DFT results

According to GGA-PBE, K$_{3}$Fe$_{2}$O$_{3}$(PO$_{4}$) (P1, no. 1) has a largest atomic magnetic moment of 3.21 μB, a net magnetization of 0.00 T and an energy of the lowest non-ferromagnetic order relative to the ferromagnetic state of -618 meV per magnetic atom.
According to r²SCAN, Co$_{2}$S$_{3}$ (R3, no. 146) has a largest atomic magnetic moment of 1.88 μB, a net magnetization of 0.14 T, a modulus of the electron spin polarization P(E$_{F}$) of 79 % and an energy of the lowest non-ferromagnetic order relative to the ferromagnetic state of 24.3 meV per magnetic atom.
According to r²SCAN+rVV10, K2IrCl6 (Fm-3m) has a largest atomic magnetic moment of 0.52 μB, a net magnetization of 0.05 T, a modulus of the electron spin polarization P(E$_{F}$) of 100 % and an energy of the lowest non-ferromagnetic order relative to the ferromagnetic state of 23 meV per magnetic atom. In experiments on it, the ordered moment is 0.8 μB (for Ir).
According to PBE+U, Li$_{3}$FeF$_{6}$ (R3, no. 146) has a largest atomic magnetic moment of 4.00 μB, a net magnetization of 0.00 T and an energy of the lowest non-ferromagnetic order relative to the ferromagnetic state of -1 meV per magnetic atom.
According to r²SCAN, LaNiAsN (P4/nmm, no. 129) (remark: the magnetic order is undecided) has a largest atomic magnetic moment of 0.46 μB, a net magnetization of 0.08 T, a modulus of the electron spin polarization P(E$_{F}$) of 38 % and an energy of the lowest non-ferromagnetic order relative to the ferromagnetic state of 0.0 meV per magnetic atom.
According to r²SCAN, LiCeNi$_{4}$As$_{4}$ (Cmmm, no. 65) has a largest atomic magnetic moment of 0.86 μB, a net magnetization of 0.06 T and a modulus of the electron spin polarization P(E$_{F}$) of 14 %.
At the r²SCAN level, VPSe3 (Cmc21) shows a largest atomic magnetic moment of 2.35 μB, a net magnetization of 0.00 T and an energy of the lowest non-ferromagnetic order relative to the ferromagnetic state of -188 meV per magnetic atom.
According to r²SCAN, KFe(CO$_{3}$)$_{2}$ (R$\bar{3}$, no. 148) has a largest atomic magnetic moment of 3.96 μB, a net magnetization of 0.00 T and an energy of the lowest non-ferromagnetic order relative to the ferromagnetic state of -29 meV per magnetic atom.
At the r²SCAN+U level, Li$_{5}$MnO$_{6}$ (P$\bar{3}$, no. 147) shows a largest atomic magnetic moment of 2.64 μB, a net magnetization of 0.00 T and an energy of the lowest non-ferromagnetic order relative to the ferromagnetic state of -22 meV per magnetic atom.
According to r²SCAN, ThCuSn (P6$_{3}$/mmc, no. 194) (remark: the magnetic order is undecided) has a largest atomic magnetic moment of 0.13 μB, a net magnetization of 0.06 T, a modulus of the electron spin polarization P(E$_{F}$) of 49 % and an energy of the lowest non-ferromagnetic order relative to the ferromagnetic state of 4 meV per magnetic atom.
According to r²SCAN, ThMn$_{2}$Fe$_{3}$ (P6mm, no. 183) has a largest atomic magnetic moment of 3.24 μB, a net magnetization of 0.00 T, a modulus of the electron spin polarization P(E$_{F}$) of 0.0 % and an energy of the lowest non-ferromagnetic order relative to the ferromagnetic state of -34 meV per magnetic atom.
According to r²SCAN+rVV10, LiFeP (P4/nmm) has a largest atomic magnetic moment of 2.32 μB, a net magnetization of 0.00 T, a modulus of the electron spin polarization P(E$_{F}$) of 0.0 % and an energy of the lowest non-ferromagnetic order relative to the ferromagnetic state of -151 meV per magnetic atom.
According to r²SCAN+U, MoTcO$_{5}$ (Pnma, no. 62) has a largest atomic magnetic moment of 1.19 μB, a net magnetization of 0.00 T and an energy of the lowest non-ferromagnetic order relative to the ferromagnetic state of -154 meV per magnetic atom.
According to r²SCAN+U, La$_{6}$Co$_{5}$TeO$_{18}$ (P2$_{1}$/c, no. 14) (remark: the magnetic order is undecided) has a largest atomic magnetic moment of 2.55 μB and a net magnetization of 0.29 T.
According to r²SCAN, Cu6CdO8 (Fm-3m) (remark: the magnetic order is undecided) has a largest atomic magnetic moment of 0.35 μB, a net magnetization of 0.08 T, a modulus of the electron spin polarization P(E$_{F}$) of 19 % and an energy of the lowest non-ferromagnetic order relative to the ferromagnetic state of -6 meV per magnetic atom.
According to r²SCAN+U, Li4Ba7Co4O17 (P-43m) has a largest atomic magnetic moment of 2.96 μB, a net magnetization of 0.00 T and an energy of the lowest non-ferromagnetic order relative to the ferromagnetic state of -16 meV per magnetic atom.